{"formula": "monoclinic AlVSiBO₆", "sg": "No. 14", "xc": "r2SCAN+U", "net spin moment [μB per atom]": 0.00}
{"formula": "ReCo5", "sg": "Pmmn", "xc": "DFT-r2SCAN", "remark": "the magnetic order is undecided", "net spin moment [μB per atom]": 1.11}
{"formula": "tetragonal Hf-Fe-Al compound HfFe₄Al₈", "sg": "No. 139", "xc": "DFT-r2SCAN", "net spin moment [μB per atom]": 0.48}
{"formula": "SrNpAs2", "sg": "R-3m", "xc": "r2SCAN+rVV10", "net spin moment [μB per atom]": 0.00}
{"formula": "LaMn7O12", "sg": "Im-3", "xc": "DFT-PBEsol", "net spin moment [μB per atom]": 1.37, "experiment": "LaMn7O12 (C2/m): net moment = 0.2 μB/atom (a remanent moment, at a low temperature, by magnetisation measurements, on a polycrystal)"}
{"formula": "Pr2Si2O7", "sg": "P-1", "xc": "DFT-HSE06", "remark": "4f moments left out", "net spin moment [μB per atom]": 0.00}
{"formula": "orthorhombic PbGe₃O₈", "sg": "No. 65", "xc": "DFT-r2SCAN", "net spin moment [μB per atom]": 0.00}
{"formula": "orthorhombic SnGeMo₂O₈", "sg": "No. 44", "xc": "TASK", "remark": "not the ground state", "net spin moment [μB per atom]": 0.33}